Computed values

HSE predicts that monoclinic SrNb₂O₆ has a theoretical direct band gap of 4.53 eV and a theoretical E_g (with SOC) of 4.53 eV. In the lab, it shows a band gap of 4.18 eV (powder, UV-vis diffuse reflectance absorption edge).

r2SCAN+U+rVV10 gives CuV₂F₁₂ in P-1 a theoretical band gap E_g of 2.38 eV.

r2SCAN with HSE06 band edges predicts that an As vacancy (V_As) in SrAs₂O₆ in P-31m has an unpaired electron count at charge 0 of 1, an unpaired electron count at charge -1 of 0.00, an unpaired electron count at charge -2 of 1 and an unpaired electron count at charge -3 of 0.00.

r²SCAN gives AgCd₂AlSe₄ in Cm (+3% uniaxial strain along [100]) a strain-induced change in total energy of 3.146 meV per atom and a longitudinal stress in uniaxial tension (+) or compression (−) of 1.336 GPa.